## Sn2S3Se [P1], Nb substituting for Sn (site 3 of 4), 1 in 8
PBE0 results
remark: doubtful
total spin moment per cell: 0.000 μ_B
largest atomic spin magnetic moment: 0.000 μ_B

## C36 MgNi2 [P63/mmc, #194]
r2SCAN results
ΔH_f: -0.17 eV atom⁻¹
experiment: formation enthalpy -53.09 kJ/mol (calorimetry)

## half-Heusler LuPdSb [F-43m, #216]
PBEsol results
min. optical phonon freq. at Γ (imag. as negative): 142.3 1/cm
average κ_L at 300 K: 8.765 W m-1 K-1
directionally averaged lattice thermal conductivity at 300 K without isotope scattering: 8.883 W m-1 K-1

## Nb3ZrN4 [P-6m2, #187]
SevenNet-0 (machine-learned potential) results
compression modulus: 305 GPa

## CsSn2 [P-3m1], (0001) surface
PBE results
workfunction: 1.39 eV

## rock-salt LiCl [Fm-3m]
PBEsol results
remark: doubtful
direction-averaged hole mass m_h (harmonic mean): 1.106 m₀

## MgNiP2 [P21/c, #14]
r2SCAN with independent particles and r2SCAN's gap results
high-frequency dielectric constant ε_∞ in the independent-particle approximation: 19.86
variation of the optical absorption onset with polarisation: 0.33 eV

## HfTaC2 [P4/mmm]
PBE results
ΔH_f: -0.87 eV atom⁻¹